According to AFQMC on the volume (with the RPA's size correction and r2SCAN's curve), θ-Al2O3 (C2/m) has a bulk modulus by AFQMC of 199 GPa and a volume by AFQMC of 9.45 Å³ per atom. In the lab, it shows a volume of 9.37 Å³/atom (diffraction). In the lab, Al2O3 (phase not stated) shows a bulk modulus of 251.2 GPa (adiabatic).